{"formula": "CaMgAl", "sg": "Amm2", "xc": "r2SCAN meta-GGA", "E_above_hull [meV/atom]": 26, "cohesive energy (E_coh) [eV per atom]": 2.68, "N(E_F) [per eV per atom]": 0.49, "bare electronic specific heat coefficient γ [mJ/(mol K²)]": 3.45, "density ρ [g cm⁻³]": 2.08}
{"formula": "platinum (Pt)", "sg": "P6_3/mmc", "xc": "r2SCAN meta-GGA", "E_above_hull [meV/atom]": 35, "cohesive energy (E_coh) [eV per atom]": 5.65, "N(E_F) [per eV per atom]": 1.73, "bare electronic specific heat coefficient γ [mJ/(mol K²)]": 4.08, "density ρ [g cm⁻³]": 21.12, "formation energy with SOC [eV per atom]": 0.030, "lab value": "Pt (Fm-3m): cohesive energy = 565.4 kJ/mol, Sommerfeld coefficient = 6.55 mJ/(mol K²) (from measured heat capacities), density = 21.45 g/cm³ (pure)"}
{"formula": "Y2Sc3Si4", "sg": "P2_1/c", "xc": "r2SCAN meta-GGA", "E_above_hull [meV/atom]": 0.0, "cohesive energy (E_coh) [eV per atom]": 5.22, "N(E_F) [per eV per atom]": 0.76, "bare electronic specific heat coefficient γ [mJ/(mol K²)]": 16.11, "density ρ [g cm⁻³]": 3.84}
{"formula": "Y2Pt4Ga3", "sg": "Cmce", "xc": "r2SCAN meta-GGA", "E_above_hull [meV/atom]": 6, "cohesive energy (E_coh) [eV per atom]": 5.49, "N(E_F) [per eV per atom]": 0.45, "bare electronic specific heat coefficient γ [mJ/(mol K²)]": 9.54, "density ρ [g cm⁻³]": 12.1, "formation energy with SOC [eV per atom]": -1.081}
{"formula": "MgNiPdZn", "sg": "I-4m2", "xc": "r2SCAN meta-GGA", "E_above_hull [meV/atom]": 90, "cohesive energy (E_coh) [eV per atom]": 3.38, "N(E_F) [per eV per atom]": 0.24, "bare electronic specific heat coefficient γ [mJ/(mol K²)]": 2.28, "density ρ [g cm⁻³]": 7.76}
{"formula": "CaPb2PtO6", "sg": "Cmmm", "xc": "r2SCAN meta-GGA", "E_above_hull [meV/atom]": 43, "cohesive energy (E_coh) [eV per atom]": 4.46, "N(E_F) [per eV per atom]": 0.13, "bare electronic specific heat coefficient γ [mJ/(mol K²)]": 3.0, "density ρ [g cm⁻³]": 8.78, "formation energy with SOC [eV per atom]": -1.367}
{"formula": "PuNiGa", "sg": "P-62m", "xc": "r2SCAN meta-GGA", "E_above_hull [meV/atom]": 0.0, "cohesive energy (E_coh) [eV per atom]": 4.08, "N(E_F) [per eV per atom]": 0.83, "bare electronic specific heat coefficient γ [mJ/(mol K²)]": 5.85, "density ρ [g cm⁻³]": 11.75, "formation energy with SOC [eV per atom]": -0.526}
{"formula": "Na3Cd2ZrO6", "sg": "C2/m", "xc": "r2SCAN meta-GGA", "E_above_hull [meV/atom]": 61, "cohesive energy (E_coh) [eV per atom]": 4.30, "N(E_F) [per eV per atom]": 0.30, "bare electronic specific heat coefficient γ [mJ/(mol K²)]": 8.5, "density ρ [g cm⁻³]": 5.22}
{"formula": "Ca2MnRh2", "sg": "Immm", "xc": "r2SCAN meta-GGA", "E_above_hull [meV/atom]": 0.0, "cohesive energy (E_coh) [eV per atom]": 4.06, "N(E_F) [per eV per atom]": 0.41, "bare electronic specific heat coefficient γ [mJ/(mol K²)]": 4.80, "density ρ [g cm⁻³]": 5.49}
{"formula": "HfV4In", "sg": "F-43m", "xc": "r2SCAN meta-GGA", "E_above_hull [meV/atom]": 87, "cohesive energy (E_coh) [eV per atom]": 4.57, "N(E_F) [per eV per atom]": 0.87, "bare electronic specific heat coefficient γ [mJ/(mol K²)]": 12.36, "density ρ [g cm⁻³]": 8.37, "formation energy with SOC [eV per atom]": -0.001}
{"formula": "Sc3CoAg", "sg": "Fmmm", "xc": "r2SCAN meta-GGA", "E_above_hull [meV/atom]": 76, "cohesive energy (E_coh) [eV per atom]": 4.11, "N(E_F) [per eV per atom]": 0.60, "bare electronic specific heat coefficient γ [mJ/(mol K²)]": 7.05, "density ρ [g cm⁻³]": 5.17}
{"formula": "MnPt4Cu3", "sg": "I4/mmm", "xc": "r2SCAN meta-GGA", "E_above_hull [meV/atom]": 7, "cohesive energy (E_coh) [eV per atom]": 5.04, "N(E_F) [per eV per atom]": 0.41, "bare electronic specific heat coefficient γ [mJ/(mol K²)]": 7.84, "density ρ [g cm⁻³]": 15.48, "formation energy with SOC [eV per atom]": -0.313}
{"formula": "YIn2GeTe4", "sg": "P2/m", "xc": "r2SCAN+rVV10", "E_above_hull [meV/atom]": 135, "cohesive energy (E_coh) [eV per atom]": 3.60, "N(E_F) [per eV per atom]": 0.37, "bare electronic specific heat coefficient γ [mJ/(mol K²)]": 7.04, "density ρ [g cm⁻³]": 6.16, "formation energy with SOC [eV per atom]": -0.625}
{"formula": "Y4Ni3Ge8", "sg": "Pmm2", "xc": "r2SCAN meta-GGA", "E_above_hull [meV/atom]": 2, "cohesive energy (E_coh) [eV per atom]": 4.83, "N(E_F) [per eV per atom]": 0.37, "bare electronic specific heat coefficient γ [mJ/(mol K²)]": 12.9, "density ρ [g cm⁻³]": 6.70}
{"formula": "Cs2FeTe3", "sg": "Cmcm", "xc": "r2SCAN+rVV10", "E_above_hull [meV/atom]": 64, "cohesive energy (E_coh) [eV per atom]": 3.08, "N(E_F) [per eV per atom]": 0.15, "bare electronic specific heat coefficient γ [mJ/(mol K²)]": 2.10, "density ρ [g cm⁻³]": 4.88, "formation energy with SOC [eV per atom]": -0.751}
{"formula": "HfCr2Al4", "sg": "I4/mmm", "xc": "r2SCAN meta-GGA", "E_above_hull [meV/atom]": 81, "cohesive energy (E_coh) [eV per atom]": 4.23, "N(E_F) [per eV per atom]": 0.16, "bare electronic specific heat coefficient γ [mJ/(mol K²)]": 2.66, "density ρ [g cm⁻³]": 5.91, "formation energy with SOC [eV per atom]": -0.269}
{"formula": "NiCu2Zn3", "sg": "P4/mmm", "xc": "r2SCAN meta-GGA", "E_above_hull [meV/atom]": 7, "cohesive energy (E_coh) [eV per atom]": 2.96, "N(E_F) [per eV per atom]": 0.33, "bare electronic specific heat coefficient γ [mJ/(mol K²)]": 4.68, "density ρ [g cm⁻³]": 8.69}
{"formula": "Ti4FeIr", "sg": "P4/mmm", "xc": "r2SCAN meta-GGA", "E_above_hull [meV/atom]": 63, "cohesive energy (E_coh) [eV per atom]": 5.51, "N(E_F) [per eV per atom]": 0.70, "bare electronic specific heat coefficient γ [mJ/(mol K²)]": 9.96, "density ρ [g cm⁻³]": 8.26, "formation energy with SOC [eV per atom]": -0.421}
{"formula": "TiNi4Ga3", "sg": "P4/mmm", "xc": "r2SCAN meta-GGA", "E_above_hull [meV/atom]": 35, "cohesive energy (E_coh) [eV per atom]": 4.42, "N(E_F) [per eV per atom]": 0.54, "bare electronic specific heat coefficient γ [mJ/(mol K²)]": 10.16, "density ρ [g cm⁻³]": 8.36}
{"formula": "CuAu6Ga", "sg": "I4/mmm", "xc": "r2SCAN meta-GGA", "E_above_hull [meV/atom]": 19, "cohesive energy (E_coh) [eV per atom]": 3.47, "N(E_F) [per eV per atom]": 0.25, "bare electronic specific heat coefficient γ [mJ/(mol K²)]": 4.72, "density ρ [g cm⁻³]": 16.56, "formation energy with SOC [eV per atom]": -0.060}
{"formula": "Ti5IrPt4", "sg": "P4/mmm", "xc": "r2SCAN meta-GGA", "E_above_hull [meV/atom]": 23, "cohesive energy (E_coh) [eV per atom]": 6.30, "N(E_F) [per eV per atom]": 0.64, "bare electronic specific heat coefficient γ [mJ/(mol K²)]": 15.0, "density ρ [g cm⁻³]": 13.16, "formation energy with SOC [eV per atom]": -0.963}
{"formula": "Ca5Pt", "sg": "Pnma", "xc": "r2SCAN meta-GGA", "E_above_hull [meV/atom]": 0.0, "cohesive energy (E_coh) [eV per atom]": 3.12, "N(E_F) [per eV per atom]": 0.77, "bare electronic specific heat coefficient γ [mJ/(mol K²)]": 10.86, "density ρ [g cm⁻³]": 3.13, "formation energy with SOC [eV per atom]": -0.417}
{"formula": "BaInGe2S6", "sg": "C2/c", "xc": "r2SCAN+rVV10", "E_above_hull [meV/atom]": 98, "cohesive energy (E_coh) [eV per atom]": 4.01, "N(E_F) [per eV per atom]": 0.14, "bare electronic specific heat coefficient γ [mJ/(mol K²)]": 3.2, "density ρ [g cm⁻³]": 4.00}
{"formula": "Ni3Co3S8", "sg": "R-3m", "xc": "r2SCAN meta-GGA", "E_above_hull [meV/atom]": 0.0, "cohesive energy (E_coh) [eV per atom]": 4.23, "N(E_F) [per eV per atom]": 0.48, "bare electronic specific heat coefficient γ [mJ/(mol K²)]": 15.8, "density ρ [g cm⁻³]": 5.00}